First-principles data

At the r2SCAN+rVV10 level, spinel Co₃O₄ shows a volume of 9.2 A^3/atom. In experiments on it, the volume is 9.37 Å³/atom (diffraction).

At the r2SCAN level, Ti₄ZnInC₂ in P-6m2, hexagonal shows a volume of 14.5 A^3/atom.

According to r2SCAN+rVV10, ZrV2O6F2 in P-3m1 has a volume of 14.9 A^3/atom.

According to r2SCAN, Sr3MgNb2O9 in P-3c1 has a volume of 12.8 A^3/atom.

At the r2SCAN level, MgNi4O5 in I4/m shows a volume of 9.1 A^3/atom.

At the r2SCAN+rVV10 level, B2TeO6 in R-3 shows a volume of 11.0 A^3/atom.

At the PBE level, rock-salt LuS in Fm-3m, cubic shows a volume of 19.5 A^3/atom. As measured, it has a volume of 19.12 Å³/atom (diffraction).

At the r2SCAN level, FeRh₂Zn in Fm-3m, cubic shows a volume of 13.2 A^3/atom.

According to r2SCAN+rVV10, IrSiAs in Pmn21 has a volume of 16.2 A^3/atom.

At the r2SCAN level, AgRhP₂S₆ in P-31c, trigonal shows a volume of 21.2 A^3/atom.

According to PET-OMAD-S (machine-learned potential), YTlS₂ in R-3m, rhombohedral has a volume of 25.0 A^3/atom.

At the PBE level, Ca₅As₂Te in I4/mcm, tetragonal shows a volume of 28.8 A^3/atom.

At the r2SCAN level, Pd₂ZnAl in P4/mmm, tetragonal shows a volume of 14.1 A^3/atom.

According to r2SCAN+rVV10, IrSi₃P₃ in P1, triclinic has a volume of 16.6 A^3/atom.

According to LDA, LiTlSe2 in I-42d has a volume of 25.7 A^3/atom.

According to r2SCAN, BaZnAl in Imm2, orthorhombic has a volume of 27.2 A^3/atom.